DFT results

crystal  space group  case  theory  remark  result  lab value
K₂Np₃O₁₂Rh  #1  -  r2SCAN+U  -  formation energy -2.43 eV atom⁻¹  -
Mg₂Pt₄Zn₃  #12  -  r2SCAN  -  average QTAIM charge of Mg 1.63 e; average QTAIM charge of Pt -1.12 e; average QTAIM charge of Zn 0.41 e  -
Hg7SeTe6  Cm  neutral Hg vacancy (site 3 of 7), 42-atom cell  HSE06  doubtful: the run may have ended in a false, metastable or unconverged electronic or spin state  calculated HOMO-LUMO gap 0.000 eV  -
Al₂₃.₇La₉.₇Ti₅.₄O₆₁.₁ glass  -  -  r2SCAN+rVV10  a learned potential made the glass; this method failed its lab check; its conductivities tend to be low  Allen-Feldman thermal conductivity at 100 K 0.443 W/m-K; Allen-Feldman thermal conductivity at 150 K 0.650 W/m-K; Allen-Feldman thermal conductivity at 200 K 0.803 W/m-K; Allen-Feldman thermal conductivity at 250 K 0.915 W/m-K; Allen-Feldman thermal conductivity at 400 K 1.10 W/m-K; Allen-Feldman thermal conductivity at 500 K 1.16 W/m-K  -
Ba₃LaO₉Ta₂  #164  -  r2SCAN  -  wavelength of the dip in reflectivity 690 nm; reflectivity at the dip wavelength 3 %  -
MgRh2Ga5  Immm  -  r2SCAN  -  formation energy -0.41 eV atom⁻¹  -
CoRu₃Y₂  #166  -  r2SCAN  -  product of resistivity and electron mean free path along the least favourable axis 27.9 ×10⁻¹⁶ Ω m²; spin polarization of the current 3 %  -
Ba₅O₄  #87  -  r2SCAN  -  magnetization M 0.00 μB/atom  -
wurtzite BeSe  -  -  r2SCAN  -  B_0 79 GPa  BeSe (F-43m): bulk modulus 92.2 GPa
Ta₂Se₃ (10-1) [P2₁/m]/TiS₃ (001) [P2₁/m] interface  -  -  r2SCAN+rVV10  -  shortest distance across the interface 3.13 Å; interface dipole potential step ΔV -0.41 eV  -
Ta₃TiW₄  #25  -  PET-OMAD-S (machine-learned potential)  -  volume per atom 16.6 Å^3/atom  -
Zr in place of Ti at the interface of C49-TiSi2(010) on Si0.5Ge0.5(001)  -  1.62×10¹⁴ per cm²  r2SCAN  an idealized interface; this method failed its lab check  n-type Schottky barrier Φ_Bn 0.37 eV; p-type Schottky barrier height 0.22 eV  -
Al₅CoCu₂Ru  #44  (010) face, 18.5 Å film  MS-PBEl  -  magnetization M 0.18 μB/atom  -
CuGa₈Pd₂  #12  -  r2SCAN  -  Cu quadrupolar coupling magnitude 19.9 MHz; highest zero-field quadrupole resonance frequency of the Cu nuclei 9.96 MHz  -
Li3VO4  Pmn21  O 1s core level, reference: IrO2, in space group 136  r2SCAN  -  binding energy with respect to the top of the valence band 527.75 eV; ΔBE -2.25 eV; core-level shift in the initial-state approximation -4.05 eV; screening correction to the initial-state core-level shift 1.80 eV  -
Be₂CaP₂  #164  -  r2SCAN  -  volume per atom 16.0 Å^3/atom  -
Bi3O4Br  P4/mmm  -  BEEF-vdW  -  lowest zone-centre optic mode frequency (negative when imaginary) 50.61 cm^-1  -
AuRuY₄  #15  -  r2SCAN  -  lightness in the CIE L*a*b* color space 74; CIELAB a* 0.00; CIELAB b* 3; chroma (C*_ab) 3  -
BaO₅Ti₂  #62  -  r2SCAN + spin-orbit coupling  -  r2SCAN gap with SOC 3.30 eV  BaO5Ti2 (C2): band gap 3.4 eV (single crystal, optical absorption edge)
GaIn₂Mg₆  #189  -  r2SCAN  -  Ga quadrupolar coupling magnitude 26.5 MHz; highest zero-field quadrupole resonance frequency of the Ga nuclei 13.3 MHz  -
Cl₈In₂KNa  #82  -  r2SCAN+rVV10  -  calculated VBM–CBM gap 3.94 eV  -
AlCu₂GaS₂Se₂  #5  -  r2SCAN  -  elastic stiffness C46 -0.9 GPa  -
Ca₃Hf₂N₆Zr  #12  -  r2SCAN  -  G 138 GPa; Young modulus 330 GPa; Poisson's ratio (μ) 0.19; ρ 6.90 g/cm^3; hydrostatic bulk modulus 179 GPa; universal anisotropy index A^U 0.07  -
Ag₂Bi₂Ca  #63  (010) face  r2SCAN  -  adsorption energy of intact NH₃ (r²SCAN) -0.77 eV  -